{"compound": "Y2Te5", "space_group": "Cmcm, #63", "method": "r²SCAN+rVV10", "yttrium 4d occupation number per atom": 2.0, "tellurium 5s occupation number per atom": 1.8, "band center ε_5s − EF of occupied Te states [eV]": -11.41, "tellurium 5p occupation number per atom": 4.3, "band center ε_5p − EF of occupied Te states [eV]": -3.06}
{"compound": "MoSeS", "space_group": "P-3m1, #164", "system": "Ni_Mo center", "method": "r²SCAN+rVV10 with HSE06 band edges", "remark": "further charges may be stable", "(0/+1) CTL above the VBM [eV]": 0.06, "(0/+1) CTL below the CBM [eV]": 1.24, "(-1/0) CTL above the VBM [eV]": 0.53, "(-1/0) CTL below the CBM [eV]": 0.76, "(-2/-1) CTL above the VBM [eV]": 1.01, "(-2/-1) CTL below the CBM [eV]": 0.29}
{"compound": "IBrCl2", "space_group": "P-1, #2", "method": "r²SCAN+D4", "E_form [eV/atom]": -0.4}
{"compound": "rhombohedral Sr3P2O8(01-15) on orthorhombic CaCl2(100)", "method": "r²SCAN+rVV10", "W_sep [J m⁻²]": 0.726, "minimum interfacial distance [angstrom]": 2.23, "interface dipole [eV]": -1.28}
{"compound": "SrGd2O4", "space_group": "Pnma, #62", "system": "F_i center", "method": "DFT (r2SCAN)", "remark": "with one O atom pushed out of its site, with the framework broken", "binding energy of a single interstitial F atom [eV]": 1.74}
{"compound": "Ba2ScBiO6", "space_group": "P4/mmm, #123", "system": "ordered, space group P4/mmm, 67% unlike pairs", "method": "PET-MAD-S 1.6 (machine-learned potential)", "E − E(Fm-3m ordering) [meV atom⁻¹]": 34.86}
{"compound": "ordered Mg0.5Hg0.5GeP2", "space_group": "I-4, #82", "system": "ε_[001] = +2.4%, uniaxial", "method": "hybrid DFT (HSE06)", "a [angstrom]": 5.683, "c [angstrom]": 11.03, "mass per unit volume [g/cm^3]": 4.607, "average nearest-neighbor distance [angstrom]": 2.389, "smallest first-neighbour distance of phosphorus [angstrom]": 2.337, "longest P bond length in the first coordination shell [angstrom]": 2.561}
{"compound": "PbS", "space_group": "P63/m, #176", "measured": "PbS (Fm-3m): volume 26.06 Å³/atom (250 K, diffraction)", "method": "r²SCAN+rVV10", "average volume per atom [Å³/atom]": 29}
{"compound": "K3La2ThS6", "space_group": "C2/m, #12", "method": "r²SCAN+rVV10", "thorium 5f occupation number per atom": 0.5, "band center ε_5f − EF of occupied Th states [eV]": -3.85, "sulfur 3p occupation number per atom": 4.8, "band center ε_3p − EF of occupied S states [eV]": -4.20}
{"compound": "HfFeSi", "space_group": "P-62m, #189", "method": "DFT (r2SCAN)", "elastic constant C11 [GPa]": 271, "elastic constant C12 [GPa]": 78.0, "elastic constant C13 [GPa]": 120, "elastic constant C33 [GPa]": 224, "elastic constant C44 [GPa]": 147}
{"compound": "Ca2Cu3AgAl4", "space_group": "P-4m2, #115", "method": "DFT (r2SCAN)", "mean Bader effective charge QB of Ca [e]": 1.38, "mean Bader effective charge QB of Cu [e]": -1.77, "mean Bader effective charge QB of Ag [e]": -1.45, "mean Bader effective charge QB of Al [e]": 1.00}
{"compound": "In4Te3", "space_group": "Pnnm, #58", "measured": "formation enthalpy -235.5 kJ/mol, or -0.3487 eV/atom (powder, 298.15 K, bomb calorimetry of the reaction with Te to InTe)", "method": "BLYP", "remark": "it relaxed far from the starting structure", "E_form [eV/atom]": -0.4}
{"compound": "LiK2BiI6", "space_group": "R3, #146", "method": "WC", "average volume per atom [Å³/atom]": 40}
{"compound": "CeRh3B2", "space_group": "P6/mmm, #191", "method": "DFT (r2SCAN)", "E_form [eV/atom]": -0.8}
{"compound": "Zr3NbFe4", "space_group": "P4/mmm", "method": "DFT (r2SCAN)", "intraband plasma frequency [eV]": 3.29, "Fermi-surface rms average of vF [×10⁵ m/s]": 3.49, "figure of merit ρ0λ [×10⁻¹⁶ Ω m²]": 17.0, "minimum plasma frequency [eV]": 2.99, "ħω_p (max) [eV]": 3.43, "figure of merit ρλ along the optimal transport axis [×10⁻¹⁶ Ω m²]": 15.7}
{"compound": "Co2Ge", "space_group": "Pnma, #62", "method": "SOGGA", "density of states within about 0.4 eV of the Fermi energy [states/eV per atom]": 1.105, "spin polarization P close to the Fermi level [%]": -18.26, "maximum local spin moment [Bohr magnetons]": 0.566}
{"compound": "AuIn2Ga2", "space_group": "P4/mbm, #127", "method": "DFT (r2SCAN)", "ε″ (interband, 0.5 eV)": 136, "ε″ (interband, 0.75 eV)": 82, "ε″ (interband, 1 eV)": 56, "ε″ (interband, 1.25 eV)": 50, "ε″ (interband, 1.5 eV)": 41, "ε″ (interband, 2 eV)": 28}
{"compound": "ordered Rb0.5Cs0.5ScTe2", "space_group": "P-6m2, #187", "method": "hybrid DFT (HSE06)", "computed lowest direct band-gap energy E_dir [eV]": 2.261}
{"compound": "NaAg3Cl6", "space_group": "Cmmm, #65", "method": "r²SCAN+rVV10", "ρλ product along the least favorable axis [×10⁻¹⁶ Ω m²]": 129}
{"compound": "zinc-blende BeS", "space_group": "F-43m, #216", "system": "biaxially strained by -1% in the (111) plane", "method": "MACE-MPA-0 (machine-learned potential)", "energy relative to the unstrained structure [meV atom⁻¹]": 2.306, "mean biaxial stress (tension positive) [GPa]": -2.655}
{"compound": "La8PdIn2", "space_group": "Immm, #71", "method": "DFT (r2SCAN)", "ε1 at 633 nm": -7.7, "imaginary part of the dielectric function at 633 nm": 21}
{"compound": "SnSe(010) (Cmcm) on SiC(110) (F-43m)", "method": "r²SCAN+rVV10", "W_sep [J m⁻²]": 1.21, "minimum interfacial distance [angstrom]": 2.35, "interface dipole [eV]": -1.23}
{"compound": "Pb2(SeO4)F2", "space_group": "C2/c, #15", "method": "DFT (r2SCAN)", "effective mass of electrons normal to the (100) plane [m_0]": 0.77, "electron mass parallel to the c-axis [m_0]": 0.88, "effective mass of electrons along the crystallographic b axis [m_0]": 5.3}
{"compound": "amorphous Ti80Nb12Pb8 oxide", "method": "DFT (r2SCAN)", "remark": "a learned potential made the glass", "low-frequency dielectric constant": 30.8}
{"compound": "ordered Li3Mg0.2Cd0.8", "space_group": "P4/mmm, #123", "method": "DFT (r2SCAN)", "E_form [eV/atom]": -0.1}
{"compound": "Nb2VRh5", "space_group": "Pbam", "method": "DFT (r2SCAN)", "computed VBM–CBM gap [eV]": 0.0}
{"compound": "Ba4Po3S", "space_group": "Pm-3m, #221", "method": "DFT (PBEsol)", "minimum optical phonon frequency ω_min at the Γ point (imaginary modes negative) [cm^-1]": -46.32, "mean clamped-ion dielectric constant": 6.650, "directionally averaged long-wavelength refractive index": 2.579, "linear birefringence (e-ray index minus o-ray index)": 0.000}
{"compound": "fcc Cu(110) on zinc-blende AlSb(110)", "method": "r²SCAN+rVV10", "minimum interfacial distance [angstrom]": 2.47, "interface dipole [eV]": 0.16}
{"compound": "PaSc2Os3", "space_group": "P-3m1, #164", "method": "DFT (r2SCAN)", "ε″ (interband, 3 eV)": 22, "ε″ (interband, 5 eV)": 14}
{"compound": "TbOBr", "space_group": "R-3m, #166", "method": "hybrid DFT (HSE06)", "remark": "4f levels left out", "computed direct band gap [eV]": 4.03}
{"compound": "LiMgGa4", "space_group": "P-6m2, #187", "method": "DFT (r2SCAN)", "Ga 4s contribution to N(EF) in states per eV per Ga atom": 0.020, "Ga 4p contribution to N(EF) in states per eV per Ga atom": 0.34}
{"compound": "MnInWO6", "space_group": "P42nm", "method": "r²SCAN + SOC", "orbital contribution to the Mn magnetic moment with spins oriented along the c axis [Bohr magnetons]": -0.007, "orbital contribution to the W magnetic moment with spins oriented along the c axis [Bohr magnetons]": -0.010, "W orbital moment for magnetization along the a axis [Bohr magnetons]": -0.014}